r²SCAN predicts that RhCa2B10 (Pbam) has an orbital-resolved DOS at EF for Ca 3d (eV⁻¹ per Ca atom) of 0.093, an orbital-resolved DOS at EF for Rh 4d (eV⁻¹ per Rh atom) of 0.31 and an orbital-resolved DOS at EF for B 2p (eV⁻¹ per B atom) of 0.17.

WC gives In2MoSbO8 (Cmmm) a net magnetization of 0.08 μB per atom.

GGA-PBEsol gives Al6Ir (Cmcm) an enthalpy of formation of -0.33 eV atom⁻¹.

r²SCAN gives ZnCo2V (P4/mmm) a density of states at the Fermi level of 0.61 per eV per atom.

HSE gives AlHgCuTe3 (C222) a calculated Eg (direct) of 1.22 eV and a calculated Eg (with SOC) of 0.99 eV.

LAK predicts that cerium disulfide (Fm-3m) has an E_onset (α = 10 μm⁻¹) of 1.304 eV, a reflectance at 589 nm of 35.27 %, a n at 589 nm of 2.739, an extinction coefficient κ (λ = 589 nm) of 1.716, a n at 193 nm of 2.763 and an extinction coefficient κ (λ = 193 nm) of 1.381.

r²SCAN predicts that ordered Rb0.5K0.5OsO4 (I-4m2) has a hull distance of 43 meV/atom, a crystal binding energy relative to isolated atoms of 4.74 eV atom⁻¹, a mass per unit volume of 4.31 g/cc and a ΔHf (incl. SOC) of -1.357 eV atom⁻¹.

r2SCAN+rVV10 with HSE06 band edges gives Imma NiFe2O4(100) [spinel (110)] on P4mm BaTiO3(110) a valence-band offset (film minus the substrate) of 0.949 eV and a conduction-band offset (film minus the substrate) of 0.178 eV.

When Mn2Ho2O7 (Fd-3m) is measured, the saturation moment per atom is 1.127 μB (powder, SQUID saturation magnetisation at 5 K). r2SCAN+U gives Mn2Ho2O7 (Imm2) (remark: 4f moments left out; the magnetic order is undecided) a maximum local moment m_max of 2.66 Bohr magnetons, a μ_0M_s of 0.58 T and an energy advantage of parallel spin alignment over the best alternative arrangement of 0.0 meV per magnetic atom.

HSE gives CdHgGeSe4 (I-4) a calculated Eg (direct) of 1.60 eV, a calculated Eg (with SOC) of 1.46 eV and a calculated smallest direct gap including spin–orbit coupling (SOC) of 1.46 eV.

r²SCAN predicts that CaNiAs (I41md) has a calculated energy gap of 0.00 eV.

r²SCAN predicts that half-Heusler CoHfSb (F-43m) has a K0 of 153 GPa.